Compound & Symmetry & System & Theory & Remark & Result & lab value \\
\hline
beta-cristobalite silicon dioxide & I-42d & under biaxial strain of +2.4% in the (100) plane, other dimensions fixed & DD-r²SCANH & - & computed band-gap energy 10.4 eV & unstrained SiO2 (quartz, P3121): band gap = 9.0 eV (approximate) \\
NiTe & R-3m & +2% uniaxial strain along [1-100], other dimensions held & HSE12s+SOC & - & DOS within ~0.2 eV of E_F 0.543 states/eV per atom; average Fermi velocity 6.301 10⁵ m/s & - \\
orthorhombic CaAl2Se4 & Cccm & - & r²SCAN+rVV10 & - & Al–Se nearest-neighbor distance 2.38 angstrom; Ca–Se nearest-neighbor distance 3.13 angstrom & - \\
tetragonal Co4Ag2AlSn & P4/mmm & m/n superlattice, m = 1, n = 1 & MACE-MPA-0 (machine-learned potential) & doubtful: it relaxed to a cell whose proportions differ from the given one's by over 8% & elastic stiffness constant C44 103.8 GPa; polycrystalline Poisson's ratio ν (Hill average) 0.369; polycrystalline P-wave velocity 4.500 km/s; aggregate shear-wave velocity V_S 2.053 km/s; elastic Debye temperature θ_D 286.2 K & - \\
monoclinic C9H16O5S & P2_1 & - & r²SCAN+rVV10 & - & m_e* at 5° from the (100) plane normal 1.5 m_0; effective electron mass in the b direction 1.6 m_0; electron effective mass along a direction 5° from [001] 3.8 m_0 & - \\
Sc2SbS & Pnma & (100) surface, 9.9 Å film & EV93 & - & DOS within ~0.2 eV of E_F 0.534 states/eV per atom & - \\
orthorhombic FrAgPuSe3 & Cmcm & - & r²SCAN+rVV10 & - & V/N 31 A^3/atom & - \\
trigonal Ca2Au2PSb(11-20) surface & P3m1 & 8.9 Å slab & HSE & - & surface ionisation energy 4.2 eV & - \\
trigonal CsK2Sc(PO4)2 & P-3m1 & - & r²SCAN & - & C11 168 GPa; C12 48.5 GPa; C13 44.2 GPa; C33 70.7 GPa; C44 36.8 GPa; C14 -9.9 GPa & - \\
orthorhombic LiGaSSe & I2_12_12_1 & (010) plane strained biaxially by -3% & HSE06+BSE & - & index of refraction at 589 nm (excitons included) 2.577 & - \\
monoclinic InUCl5 & C2/c & - & r²SCAN+U & - & E_hull 101 meV per atom; density ρ 3.51 g cm⁻³ & - \\
hexagonal Mo3N2H & P6_3/mmc & - & r²SCAN & - & formation energy from the elements -0.4 eV atom⁻¹ & - \\
monoclinic RbLiBeBr4 & P2_1/m & - & HSE & - & computed band-gap energy 5.3 eV & - \\
cubic Mg6Ga2N & Fm-3m & - & r²SCAN & - & compression modulus 60 GPa & - \\
monoclinic Y6Bi2Sb3Te & C2/m & - & r²SCAN+rVV10 & - & maximum ρλ over the transport axes 45.5 ×10⁻¹⁶ Ω m² & - \\
monoclinic MoOCl2 (molybdenum oxydichloride) & C2/m & - & revPBE & it relaxed far from the starting structure & length of lattice vector a 17.734 angstrom; b-axis length 3.796 angstrom; unit cell dimension c 6.628 angstrom; lattice parameter β 106.89 ° & a = 12.721, b = 3.755, c = 6.524 Å (monoclinic NbOCl2-type layered, on the paper's own axes) \\